| compound | symmetry | case | observed | functional | remark | highest zone-center phonon [cm-1] |
|---|---|---|---|---|---|---|
| Rb4ClBr3 | #221 | - | - | r2SCAN | without LO-TO splitting | 100 |
| Ti3Nb2C4 | C2/m | - | - | r2SCAN | without LO-TO splitting | 705 |
| Zn2GaNO2 | #36 | - | - | SevenNet-0 (machine-learned potential) | without LO-TO splitting | 655 |
| TiSiNbGe3 | #5 | - | - | PBEsol | without LO-TO splitting | 352 |
| CdTe (cadmium telluride) | - | -1.6% [110] uniaxial strain | unstrained CdTe (F-43m): highest zone-centre phonon 141 cm⁻¹ (Raman scattering) | r2SCAN | without LO-TO splitting | 138 |
| stannite Cu2ZnGeSe4 | I-42m | +2% biaxial strain in the (001) plane | - | r2SCAN | without LO-TO splitting | 257 |
| Gd2B4O9 | #2 | - | - | r2SCAN | without LO-TO splitting | 1373 |
| SrAl2Cl8 (strontium tetrachloroaluminate) | #142 | - | - | r2SCAN+rVV10 | has imaginary modes; without LO-TO splitting | 548 |